[PBEsol] tetragonal Au2AgZn (P4/mmm), at 12 GPa: lowest zone-centre optic mode frequency (negative when imaginary) = 76.70 cm⁻¹
[r2SCAN] In3Ga2Sb2As3 (Cm): mean atomic volume = 28.6 Å3/atom
[r2SCAN] tetragonal Y2OS (P4/nmm) (remark: metallic, and in good metals electrons carry most of the heat): B/G = 1.97, longitudinal sound velocity = 5.63 km s⁻¹, shear wave velocity = 3.10 km s⁻¹, Debye-averaged speed of sound = 3.45 km s⁻¹, Debye characteristic temperature = 375 K, κ_L,min = 0.88 W/m-K
[r2SCAN with HSE06 band edges] tetragonal BaZrO3 (I4/mcm), F-for-O substitution (F_O), site 4a at 0 0 0.25 (remark: further charges may be stable): (0/+) defect level above the top of the valence band = 4.70 eV, (0/+) defect level below the bottom of the conduction band = 0.00 eV
[SG4] rhombohedral CuPdSn6 (R-3), on the lattice of CuAuSn6: density of states within about 0.2 eV of the Fermi energy = 0.467 states/eV per atom
[HSE06] tetragonal In2GaAlSb4 (I-42m): calculated min. direct gap = 0.735 eV
[HSE06] monoclinic C3H16N2O8P2 (C2/c): calculated VBM–CBM gap = 7.69 eV
[HSE06] AgAuS2 (P-1), Zn substituting for Ag, 1 in 9 (remark: doubtful: a missing or small moment may come from starting with too little spin, or none): calculated HOMO-LUMO energy gap ΔE_HL = 0.000 eV
[r2SCAN+rVV10] monoclinic CoMnSe4 (P2/m): spontaneous magnetization = 0.26 T, spin polarisation at the Fermi level = 16 %
[r2SCAN] monoclinic Lu2WO6 (P2/c): cohesive energy E_c including the spin-orbit interaction = 6.94 eV/atom
[rMS-RPBEl] tetragonal Nb3WMo4 (P4/mmm): mean atomic volume = 16.4 Å3/atom
[DD-RSH-CAM] tetragonal LaCuOS (P4/nmm), Cu-site vacancy (V_Cu): (−/0) defect level above the top of the valence band = 0.04 eV, (−/0) defect level below the bottom of the conduction band = 3.50 eV
[r2SCAN+U] Li4FeW3O12 (P2): principal component of the electric field gradient at the iron site = -15.1 ×10²¹ V/m², iron electric field gradient (EFG) asymmetry parameter = 0.95
[r2SCAN] orthorhombic Ti5Si4 (Pnma), (001)-oriented surface, outermost layer a half-occupied layer of Ti, subsurface 2 Si, Si, Si, 4 Ti, 4 Ti, Si, Si, 2 Si, 2 Ti and 2 Si: change in distance of the outermost Ti atoms from the slab midplane on relaxation = -0.04 Å
[r2SCAN] hexagonal CuAl6Si2 (P-62m): real dielectric function ε_1(633 nm) = -17, imaginary part of the dielectric function at 633 nm = 45
[r2SCAN] C15 HfW2: plasma energy ħω_p = 4.62 eV, √⟨v_F²⟩ = 6.43 ×10⁵ m/s, product of resistivity and mean free path = 16.2 ×10⁻¹⁶ Ω m²
[HSE06] rhombohedral Y2Sc3In2N7 (R3m): mean atomic volume = 12.5 Å3/atom
[r2SCAN+U shifted to the HSE06 gap] orthorhombic Sr2CoO4 (Cmce): refractive index n_a at 589 nm = 2.91, real part of the refractive index for E ∥ b at 589 nm = 4.84, index of refraction for c-polarized light (589 nm) = 4.45
[r2SCAN] orthorhombic CsCuSe (Cmcm): heat of formation = -0.86 eV/atom
[HSE06] trigonal Ca3Al3NbSi2O14 (P321): calculated smallest direct gap = 5.68 eV, calculated E_gap with SO coupling = 5.59 eV
[r2SCAN] rhombohedral Li4CaAs2 (R-3m): principal component of the electric field gradient at the calcium site = -0.55 ×10²¹ V/m², calcium electric field gradient (EFG) asymmetry parameter = 0.00, Ca NQCC (absolute value) = 0.545 MHz, highest Ca NQR frequency = 0.117 MHz, principal component of the electric field gradient at the arsenic site = 3.11 ×10²¹ V/m², arsenic electric field gradient (EFG) asymmetry parameter = 0.00
[r2SCAN with HSE06 band edges] LaInS3 (Pnma), Ho on La's site, in the growth that favours it most: E_form at the VBM (q = +2) = -0.49 eV, E_form at the VBM (q = +1) = 0.49 eV, E_form at the VBM (q = 0) = 0.78 eV
[r2SCAN] orthorhombic Mg2SnS4 (Pnma), at 600 K: 50% thermal conductivity accumulation frequency at 100 nm grain size = 53 cm⁻¹, 90% thermal conductivity accumulation frequency at 100 nm grain size = 142 cm⁻¹
[r2SCANh] cubic Li2ZnGe (F-43m): mean atomic volume = 14.1 Å3/atom; vs experimental value: volume 14.28 Å³/atom (diffraction)